First-principles data

At the PET-OMat-S (machine-learned potential) level, W2PtCo2Si4 [P3m1] shows a lowest optical phonon at the zone centre (negative if imaginary) of 46.38 cm⁻¹.
According to r²SCAN, Pd9Hf2Te [P4/mmm, tetragonal] has a states at the Fermi level per eV per atom of its element (Hf 5d) of 0.34, a states at the Fermi level per eV per atom of its element (Pd 4d) of 0.30, a states at the Fermi level per eV per atom of its element (Te 5s) of 0.027 and a states at the Fermi level per eV per atom of its element (Te 5p) of 1.44.
At the r2SCAN with HSE06 band edges level, N on the Ga site (N_Ga) in AlGa2N3 [Imm2, orthorhombic] shows a zero phonon line (hole capture at charge 0) of 2.20 eV, a relaxation energy (hole capture at charge 0) of 0.47 eV, a mean phonon energy (hole capture at charge 0) of 73 meV, a lower bound on the Huang Rhys factor (hole capture at charge 0) of 6.5, a classical barrier to nonradiative capture (hole capture at charge 0) of 1.58 eV and an emission peak if radiative (hole capture at charge 0) of 1.73 eV.
At the HSE level, InSbSe [Pm, monoclinic] shows a calculated least direct gap of 1.67 eV.
According to r2SCAN+rVV10, Cmce Ga(001) on I4/mcm CuAl2(101), fit 4 has a work of separation of 1.70 J/m², a shortest distance across of 2.47 Å and a contact potential of -0.477 eV.
At the r2SCAN+DMFT at 600 K with a fixed double counting, paramagnetic level, Co4Fe3Ge [P4/mmm, tetragonal] (double counting: fixed, bands: r2scan, kelvin: 600) shows a paramagnet's gap by DMFT of 0.0 eV, a paramagnet's largest lasting local moment along one axis by DMFT of 2.50 μB and a largest instantaneous local moment along one axis by DMFT of 2.74 μB.
At the r²SCAN level, Ni3Lu2B6 [Cmmm, orthorhombic] shows a volume of 10.1 Å³/atom. Experiment gives it a volume of 10.29 Å³/atom (diffraction).
According to r²SCAN, NbAl [Pnma] has a formation energy of -0.31 eV/atom.
At the r2SCAN+U level, MoHfPaO6 [P-31c, trigonal] shows a mean Bader basin volume (Pa) of 15.8 Å³, a mean Bader basin volume (Hf) of 10.1 Å³, a mean Bader basin volume (Mo) of 13.5 Å³ and a mean Bader basin volume (O) of 13.1 Å³.
At the r2SCAN+rVV10 level, C10H8BCl2N2 [P-1, triclinic] shows an electrons per atom (filled shells, C 2p) of 2.5, a band centre from the valence band top (filled shells, C 2p) of -6.77 eV, an electrons per atom (filled shells, H 1s) of 0.6, a band centre from the valence band top (filled shells, H 1s) of -7.74 eV, an electrons per atom (filled shells, B 2p) of 1.3 and a band centre from the valence band top (filled shells, B 2p) of -7.36 eV.
At the r2SCAN+rVV10 shifted to the HSE06 gap level, K6PuBr8 [R-3] shows a refractive index at long wavelengths of 1.70, an electronic permittivity of 2.90, a refractive index at 589 nm of 1.88, a birefringence at long wavelengths of 0.012, a birefringence at 589 nm of 0.031 and an onset of direct absorption at 1 per μm of 2.13 eV.
According to r2SCAN+rVV10, CdAg2GeTe2Se2 [C2, monoclinic] has a mean phonon frequency (Ag) of 78 cm-1, a mean phonon frequency (Cd) of 90 cm-1, a mean phonon frequency (Ge) of 184 cm-1, a mean phonon frequency (Te) of 108 cm-1 and a mean phonon frequency (Se) of 146 cm-1.
At the r²SCAN level, In5RuSc [P4/mmm, tetragonal] shows a volume of 21.9 Å³/atom.
According to r²SCAN, Pd3Sr4P [Pmm2, orthorhombic] has a unscreened plasma energy of free electrons of 2.04 eV, a least unscreened plasma energy over polarisations of 1.30 eV, a lowest plasmon of 6.75 eV, a sunlight absorbed by an opaque piece of 56 %, a daylight through a 10 nm film of 45 % and a width of hyperbolic range of 0.01 eV.
At the r²SCAN level, β-Ta2H [C222] shows a states at the Fermi level of 0.48 per eV per atom.
At the r2SCAN+rVV10 level, the (11-20) ZrSrO3 surface [R3m, rhombohedral] (remark: the crystal distorts in a learned potential) shows a surface semilocal electron affinity of 2.25 eV and a surface semilocal ionisation energy of 6.25 eV.
According to Boltzmann equation in PET-MAD, on a structure that the potential relaxed and DFT didn't, SnZnTeO6 [P42nm, tetragonal] (temperature: 300) has a share of the lattice thermal conductivity that is tunnelling between modes at 300 K by the Boltzmann equation in a learned potential of 2.76 %, a share of the heat-carrying phonons' scattering that is by four-phonon collisions at 300 K by the Boltzmann equation in a learned potential of 6.5 %, a free path beyond which half of the heat is carried at 300 K by the Boltzmann equation in a learned potential of 53.3 nm, a lattice thermal conductivity along a at 300 K by the Boltzmann equation in a learned potential of 14.21 W/(m K), a lattice thermal conductivity along b at 300 K by the Boltzmann equation in a learned potential of 14.21 W/(m K) and a lattice thermal conductivity along c at 300 K by the Boltzmann equation in a learned potential of 13.62 W/(m K).
At the r²SCAN level, Tc2Ba3O7 [I4/mmm, tetragonal] shows an energy above hull of 0.0 meV/atom, a cohesive energy of 5.72 eV/atom and a density of 6.85 g/cm³.
At the LDA level, Cu2Hg2S3Te [Cm, monoclinic] shows a density of states within about 0.2 eV of the Fermi level of 0.544 states/eV per atom.
According to r2SCAN+rVV10, PbMo2O11Se2 [P-1, triclinic] has a field gradient Vzz (Pb) of -12.7 ×10²¹ V/m² and a field gradient's asymmetry (Pb) of 0.52.
According to HSE, Ca5Si2O8(SO4) [Pnma] has a calculated band gap of 6.20 eV.
At the r2SCAN+rVV10 level, PdTe5 [P2/m] shows a bulk modulus of 42 GPa.
At the r²SCAN level, platinum silicide on gallium antimonide (110) shows an interface energy of 0.441 J/m².
At the TASK level, Sr3SnCl8 [I4/mmm] shows a calculated excess of the least direct gap over the band gap in TASK of 0.35 eV.